Calculated properties

Calculations on half-Heusler ZrNiGe (space group F-43m, no. 216) with PET-OMat-S (machine-learned potential) yield a cell volume per atom of 16.9 A^3/atom. Calculations on NbTiMo2 (space group Cmmm) (on the lattice of NbWMo2) with AM05 yield a DOS within ~0.2 eV of EF of 1.092 states/eV per atom and a Fermi velocity averaged over the Fermi surface of 3.961 10⁵ m/s. With vdW-DF, we obtain for TiSnS2Se2 (space group P3m1, no. 156) a calculated widest band gap in the vicinity of the Fermi level of 0.241 eV and a calculated energy gap between occupied and unoccupied states of 0.241 eV. With r²SCAN, we obtain for SrHgO2 (space group R-3m, no. 166) (-0.75% biaxial strain in the (0001) plane) a ΔE vs. the undeformed cell of 0.812 meV per atom and a half-trace of the in-plane stress tensor (compression negative) of -0.657 GPa. With DFT-LDA, we obtain for SnPtS3Se (space group Pm, no. 6) a calculated band gap of 0.38 eV. Calculations on Nb4Al2CN (space group P-3m1, no. 164) with DFT-LDA yield a cell volume per atom of 13.8 A^3/atom. With r2SCAN+rVV10, we obtain for BaPoI (space group P4/nmm, no. 129) a total magnetic moment per atom of 0.00 μB/atom. Calculations on Mn2NiZnC (space group P4/mmm) with r²SCAN yield a total magnetic moment per atom of 0.00 μB/atom. With Quantum ESPRESSO (PBE, equivalent core), we obtain for the HO-Si-S-Si(NH)-OH dimer structure at a strain of +0.5% an O 1s BE shift of -0.20 eV, a left-atom Si 2p BE shift of 1.47 eV and a Si 2p binding energy shift of the right atom of 1.56 eV. With DD-RSH-CAM with spin-orbit coupling, we obtain for Sr2SnS4 (space group Ama2, no. 40) an offset of the lowest direct gap above the band gap calculated with DD-RSH-CAM of 0.00 eV. With G0W0 with spin-orbit coupling, we obtain for Cs2LiNbO4 (space group Cmc2_1, no. 36) a calculated band gap of 6.84 eV. Calculations on NbVC (space group P3m1) with GGA-PBEsol yield a crystallographic density Dx of 7.043 g/cm³, an average nearest-neighbour interatomic distance of 2.076 Å, a lattice constant a of 2.999 Å, a length of lattice vector c of 4.719 Å and an average distance from the Nb site to its 3 nearest neighbors of 2.168 Å. With GGA-PBEsol, we obtain for OsSi (space group Pm-3m) a ρ(300 K) for 8 nm × 8 nm wire of 17.5 μΩ·cm. Calculations on Au with GGA-PBEsol yield an elastic stiffness coefficient c44 of 36.58 GPa, a polycrystalline Poisson's ratio ν (Hill average) of 0.433, a vL (polycrystal) of 3.297 km s⁻¹, a vt (polycrystal) of 1.132 km s⁻¹ and a Debye temperature ΘD from the average sound velocity of 149.1 K. In the lab, Au (Fm-3m) shows a C44 of 42 GPa (fcc, 298 K), a Poisson's ratio of 0.42 (fcc), a longitudinal speed of sound of 3.24 km/s (approximate), a transverse speed of sound of 1200 m/s (293 K, hard-drawn) and a Debye temperature of 170 K (fcc). With GGA-PBE, we obtain for substitutional zinc on the silicon site (Zn(Si)) (next to 2 Si, 2 Ti and 3 Zr) in Zr2TiPtSi4 (space group Pm, no. 6) (6.25% Zn) a DOS within ~0.4 eV of EF of 0.515 states/eV per atom. Calculations on zinc-blende ZnS (space group F-43m) with HSE06@PBE yield a calculated band gap of 3.42 eV. Experiment gives it a band gap of 3.7 eV (295 K, optical transmission). Calculations on MnFeTe2 (space group Pna2_1, no. 33) with r2SCAN+rVV10 yield a formation energy per atom of -0.21 eV/atom. With r²SCAN, we obtain for thiospinel NiCo2S4 a cell volume per atom of 14.4 A^3/atom. With GGA-PBE, we obtain for a 2D sheet of ordered InTe0.5Se0.5 (two layers, turned 180°, Se over In) (remark: doubtful) an IP of 5.08 eV. With r2SCAN+rVV10, we obtain for Sr2Sc2S5 (space group Cmcm, no. 63) a cell volume per atom of 23.0 A^3/atom. Calculations on CsZnSb (space group P6_3/mmc, no. 194) with GGA-PBE yield a crystallographic density Dx of 4.70 g/cm³, an E_compound − E_competing phases of -85 meV per atom and a cohesive energy of 1.90 eV/atom. With r2SCAN+rVV10, we obtain for BeHF (space group P2_1/c, no. 14) a crystallographic density Dx of 1.67 g/cm³, an E_compound − E_competing phases of 69 meV per atom and a cohesive energy of 4.10 eV/atom. Calculations on a sheet of BN (+2% biaxial strain in its plane) with DFT-LDA yield an IP of 6.22 eV. Calculations on γ'-MoC with r²SCAN yield a Fermi-level density of states projected onto carbon p orbitals of 0.103 per eV per atom of any kind.